At the DFT (r2SCAN) level, SrCrO3 [P4/mmm] shows an average volume per atom of 11.1 Å^3/atom.

At the DFT (r2SCAN) level, TiAl [P-6m2] (1:1 superlattice) (remark: doubtful) shows an average volume per atom of 16.6 Å^3/atom.

According to DFT (r2SCAN), BaAuPb [P-6m2] has an average volume per atom of 31.4 Å^3/atom.

According to DFT-PBEsol, AgSeS [Pmn21] has an average volume per atom of 20.9 Å^3/atom.

According to DFT (r2SCAN), Ba(OH)2·H2O [Cm] has an average volume per atom of 11.6 Å^3/atom.

At the r2SCAN+rVV10 level, NaSn2Br5 [P21/m] shows an average volume per atom of 32.6 Å^3/atom.

At the PBE+rVV10L level, rocksalt LaP [Fm-3m] (2 GPa) shows an average volume per atom of 26.7 Å^3/atom. As measured, LaP (Fm-3m) at ambient pressure has a volume of 27.18 Å³/atom (diffraction).

According to SCAN, B3 BeTe (under biaxial strain of +2.4% in the (110) plane) has an average volume per atom of 23.3 Å^3/atom.